{"compound": "Ta2TiO6", "space_group": "P42/mnm", "system": "temperature: 600 K", "method": "r2SCAN+U", "frequency ω at which the normalized cumulative κL of 100 nm grains reaches 50% [cm^-1]": 88, "frequency ω at which the normalized cumulative κL of 100 nm grains reaches 90% [cm^-1]": 273}
{"compound": "ε-SnCu3", "space_group": "Pmmn", "method": "DFT (r2SCAN)", "cell volume per atom [Å³ per atom]": 14.0, "expt.": "volume 14.05 Å³/atom (diffraction)"}